γ-CuBr (F-43m): theory against experiment

Thermal expansion at 300 K: calculated: DFT (PBEsol) 10.19 10⁻⁶/K | expt.: 15.4 10⁻⁶/K (300 K); 19 10⁻⁶/K (zincblende, 298 K)
Bulk modulus: calculated: MS2 48.5 GPa; PET-OMAD-S+D3(BJ) (machine-learned potential) 61.11 GPa; PBE0 41.9 GPa; AM05 48.65 GPa; hybrid DFT (HSE06) 41.3 GPa; r2SCAN+D3 52.9 GPa; vdW-DF-cx 51.4 GPa; rVV10 46.5 GPa; DFT (LDA) 64.2 GPa; DFT (PBE) 42.93 GPa; PET-OMat, Reuss's bound at 300 K, on a structure that the potential relaxed and DFT didn't 42.9 GPa; PET-MAD, Reuss's bound at 300 K, on a structure that the potential relaxed and DFT didn't 50 GPa; revPBE+D3 51.8 GPa; DFT (PBEsol) 54.77 GPa | expt.: 36.6 GPa (powder, high-pressure neutron diffraction); 38.7 GPa
Highest zone-center phonon (calculated without LO-TO splitting): calculated: GFN1-xTB (tight binding) 168.6 cm⁻¹; r2SCAN+D4 139 cm⁻¹; AM05 135 cm⁻¹; vdW-DF-cx 139 cm⁻¹; DFT (r2SCAN) 132.1 cm⁻¹; r2SCANh 133 cm⁻¹; OFR2 146 cm⁻¹; DFT (LDA) 159.9 cm⁻¹; MS2 131 cm⁻¹; hybrid DFT (HSE06) 124.8 cm⁻¹; DFT (PBEsol) 144.7 cm⁻¹; PBE0 126 cm⁻¹; r2SCAN0 133 cm⁻¹; DFT (PBE) 119.4 cm⁻¹ | expt.: 138 cm⁻¹ (single crystal, 80 K, Raman); 135 cm⁻¹ (77 K, inelastic neutron scattering)
Heat capacity at 300 K: calculated: DFT (PBEsol) 48.74 J/(K mol CuBr) | expt.: 54.6 J/(mol K) (heat capacity, 300 K); 54.7 J/(mol K) (heat capacity, 298 K)
LO phonon: calculated: r2SCAN+rVV10 165 cm⁻¹; r2SCANh 161 cm⁻¹; HSEsol 170 cm⁻¹; DFT (PBEsol) 165 cm⁻¹; r2SCAN+D4 163 cm⁻¹; PBE0 159 cm⁻¹; revPBE 134 cm⁻¹; r2SCAN0 164 cm⁻¹; DFT (LDA) 177 cm⁻¹; BLYP 129 cm⁻¹; PBE+D3 163 cm⁻¹; hybrid DFT (HSE06) 158 cm⁻¹; DFT (r2SCAN) 158 cm⁻¹; DFT (PBE) 145 cm⁻¹ | expt.: 170 cm⁻¹ (zincblende, 40 K)